{"formula": "K2PdCl4 (tetragonal, P4/mmm, 7 atoms per cell)", "source": "experimental", "unit-cell volume [Å³]": 204.4}
{"formula": "Bi3TeI (trigonal layered, R3m, hexagonal axes, 15 atoms per cell, hexagonal setting, XRD)", "source": "experimental", "unit-cell volume [Å³]": 540.4}
{"formula": "CeCu2Si2 (ThCr2Si2 type, I4/mmm, Z = 2, polycrystal, cast sample, <200 ppm Fe, X-ray Guinier powder)", "source": "experimental", "unit-cell volume [Å³]": 167.1}
{"formula": "Na4SiSe4 (Pnma, Z = 4, 294 K, diffraction)", "source": "experimental", "unit-cell volume [Å³]": 930}
{"formula": "PrCoO3 (Pm-3m, 5 atoms per cell, diffraction)", "source": "experimental", "unit-cell volume [Å³]": 54.01}
{"formula": "ScBO3 (calcite type, R-3c, hexagonal axes, Z = 6)", "source": "experimental", "unit-cell volume [Å³]": 300.5}
{"formula": "Tl2Ba2CuO6 (I4/mmm, 22 atoms per cell, O6+delta)", "source": "experimental", "unit-cell volume [Å³]": 347.3}
{"formula": "Nd3Sb5O12 (I-43m, Z = 4, diffraction)", "source": "experimental", "unit-cell volume [Å³]": 1344}
{"formula": "CsNa2H4Cl3O2 (C2/c, 48 atoms per cell, diffraction)", "source": "experimental", "unit-cell volume [Å³]": 850.4}
{"formula": "C10H8O3 (P-1, Z = 2, 100 K, diffraction)", "source": "experimental", "unit-cell volume [Å³]": 393.2}
{"formula": "InNi2 (P63/mmc, Z = 2, diffraction)", "source": "experimental", "unit-cell volume [Å³]": 77.6}
{"formula": "Lu2Ir2O7 (pyrochlore, Fd-3m, Z = 8, 1.5 K, neutron powder diffraction)", "source": "experimental", "unit-cell volume [Å³]": 1028}
{"formula": "Pt2Y (C15 Cu2Mg type, Fd-3m, Z = 8)", "source": "experimental", "unit-cell volume [Å³]": 440.2}
{"formula": "C2H3S (R-3, hexagonal axes, 108 atoms per cell, 120 K, diffraction)", "source": "experimental", "unit-cell volume [Å³]": 1165}
{"formula": "V2GeO4F2 (Pnma, Z = 4, diffraction)", "source": "experimental", "unit-cell volume [Å³]": 408}
{"formula": "RuSe2 (pyrite, Pa-3, 12 atoms per cell)", "source": "experimental", "unit-cell volume [Å³]": 209}